| Crystal | Symmetry | System | experiment | Theory | Remark | Result |
|---|---|---|---|---|---|---|
| monoclinic InSbSe4 | P2/m | p-type transport | - | r²SCAN + spin-orbit coupling | The undoped crystal's own electrons and holes change the coefficient by 10 μV/K or more up to 10²⁰ per cm³ at 300 K, up to 10²¹ at 600 K and up to 10²¹ at 900 K, and the second set's often at heavier doping and lower temperature too. Those values, of which some even have their sign reversed, hang on the overlap, and on giving electrons and holes the same relaxation time. r2SCAN can close a real gap. HSE06 gives these bands a gap of 0.11 eV | thermopower S with 1e+18 carriers/cm³ at 900 K -6 uV/K; thermopower S with 1e+19 carriers/cm³ at 900 K -5 uV/K; thermopower S with 1e+20 carriers/cm³ at 900 K 7 uV/K; thermopower S with 1e+21 carriers/cm³ at 900 K 78 uV/K |
| magnesite (MgCO3) | R-3c | - | shear modulus = 68 GPa (magnesite), Young's modulus = 169.7 GPa (magnesite), Poisson's ratio = 0.251 (calcite type, 298 K, Hill average from measured single-crystal stiffnesses, ultrasonic pulse), C11 = 259 GPa (magnesite, 298 K), C12 = 75.6 GPa (ultrasonic), C13 = 58.8 GPa (ultrasonic) | BLYP | - | G (polycrystalline average) 60.1 GPa; Young's modulus (isotropic average) 150 GPa; isotropic Poisson's ratio 0.248; elastic modulus C11 228 GPa; elastic modulus C12 67.9 GPa; elastic modulus C13 48.1 GPa |
| monoclinic Zn3Pt2Ti | C2/m | - | - | r2SCAN | - | elastic stiffness constant C11 251 GPa; elastic stiffness constant C12 138 GPa; elastic stiffness constant C13 103 GPa; elastic stiffness constant C22 219 GPa; elastic stiffness constant C23 146 GPa; elastic stiffness constant C33 250 GPa |
| rhombohedral Cu2Mg2CaSi2 | R-3m | - | - | r2SCAN | - | ratio of absorption cross-section to particle volume for a small sphere suspended in water at wavelengths of 400 to 700 nm 9.6 μm²/μm³; ratio of absorption cross-section to particle volume for a small sphere suspended in water at wavelengths of 700 to 1350 nm 6.0 μm²/μm³ |